Task: give the experimental result for TbAsO4 (I41/amd, Z = 4, diffraction).
Answer: unit cell volume 317.7 Å³, or 13.24 Å³ per atom

Task: give the experimental result for Y3Al5O12 (Ia-3d, Z = 8).
Answer: unit cell volume 1732 Å³, or 10.83 Å³ per atom